Within HSEsol, In2Si (I4/mcm) is found to have a calculated band gap of 0.0 eV. Li3SmSb2 (P-3m1, trigonal) was studied in DFT-HSE06 (remark: 4f levels left out), where its calculated band gap equals 0.1 eV. C<sub>9</sub>H<sub>4</sub>N<sub>2</sub>O<sub>4</sub>Pb (P2<sub>1</sub>/c) was studied in DFT-HSE06, where its calculated band gap equals 4.0 eV. NaAg2SbS4 (I-42m) was studied in DFT-HSE06, where its calculated band gap equals 1.8 eV. Within DFT-HSE06, Ba2CdPoO6 (Fm-3m) is found to have a calculated band gap of 0.9 eV. Within TPSSh, scheelite-type LuVO4 (I41/a) is found to have a calculated band gap of 3.6 eV. Experimentally, LuVO4 (I41/amd) has an optical gap of 3.76 eV (at an unstated temperature, by optical absorption, on a single crystal). Within DFT-HSE06, Mg<sub>2</sub>HgTe<sub>3</sub> (Cmc2<sub>1</sub>) is found to have a calculated band gap of 2.2 eV. TlGaSiO<sub>4</sub> (P6<sub>3</sub>) was studied in DFT-HSE06, where its calculated band gap equals 5.4 eV.